First-principles data

α-quartz silicon dioxide(10$\bar{1}$0) surface [P3$_{2}$21], terminated by Si over O, from the bulk band edges; DFT-HSE06; surface electron affinity: 3.26 eV [observed: SiO2 (amorphous): surface electron affinity = 0.9 eV (300 K, approximate)]
CaIn$_{2}$As$_{2}$ [R$\bar{3}$m], free carriers (electrons); HSE06 + SOC; highest power factor over relaxation time (300 K): 5.3 ×10¹⁰ W/(m K² s); highest power factor over relaxation time (600 K): 20 ×10¹⁰ W/(m K² s)
Ti$_{2}$FePd [P4/mmm]; DFT-r2SCAN; interband ε2 (0.5 eV): 90; interband ε2 (0.75 eV): 60; interband ε2 (1 eV): 40; interband ε2 (1.25 eV): 26; interband ε2 (1.5 eV): 18; interband ε2 (2 eV): 18
Zr$_{x}$Te$_{1-x}$Se$_{2}$ (x = 0.63) [P$\bar{3}$m1], disordered solid solution; r2SCAN+rVV10; mean nearest neighbour distances (Zr–Se): 2.70 Å; mean nearest neighbour distances (Te–Se): 2.78 Å
ReNi8 [I4/mmm]; MACE-MPA-0 (machine-learned potential); bulk modulus: 230 GPa
amorphous arsenic-tellurium-selenium (49 at.% As, 40 at.% Te and 11 at.% Se); r2SCAN+rVV10 (remark: a learned potential made the glass); mean Born charge (As): 0.79 e; mean Born charge (Se): -1.57 e; mean Born charge (Te): -0.56 e
TiGa$_{6}$ [I4/mmm]; DFT-r2SCAN; density: 6.68 g/cm³; energy above competing phases: 71 meV/atom; cohesive energy: 3.26 eV/atom; states at Fermi level: 0.37 per eV per atom
CdN6 [C2]; TASK; computed band gap: 3.24 eV
Lu$_{2}$BiO$_{2}$ [I4/mmm]; DFT-r2SCAN; reflectance (450 nm): 16 %; reflectance (550 nm): 44 %; reflectance (633 nm): 65 %; reflectance (650 nm): 66 %
ScPaS₃ [Cmcm]; DFT-r2SCAN; electron density of states mass: 5.1 m_e; effective density of conduction states at 300 K: 2.9e+20 per cm³; distance to the next conduction band of its spin: 0.03 eV; hole mass: 3.9 m_e; hole density of states mass: 7.6 m_e; effective density of valence states at 300 K: 5.3e+20 per cm³
TaMnCo$_{2}$ [P4/mmm], spins parallel; DFT (LDA); largest spin moment on one atom: 1.544 μB
LiMoRuGa [F$\bar{4}$3m], at 300 K; DFT-r2SCAN; cubic forces at classical thermal displacements percent of harmonic: 12; four phonon percent of heat carrying phonons scattering: 8; tunnelling percent of conductivity: 1
barium borate [R3c], +2% uniaxial strain along [0001], other dimensions held; M11; computed smallest direct gap: 11.65 eV
Ti$_{2}$Pd$_{2}$AlSb [I$\bar{4}$2d]; r2SCAN shifted to the HSE06 gap; refractive index at 589 nm (across c): 4.49; refractive index at 589 nm (along c): 4.46
tetragonal Sr$_{4}$As$_{2}$O (001) covered by cubic LiI (100); r2SCAN+rVV10; work of separation: 0.571 J/m²; shortest distance across: 2.51 Å; interface dipole: 1.09 eV
scheelite-type samarium(III) arsenate; DFT-r2SCAN (remark: without LO-TO splitting); highest zone-center phonon: 832 cm-1 [observed: SmAsO4 (I41/amd): highest zone-centre phonon = 879 cm⁻¹ (polarised Raman)]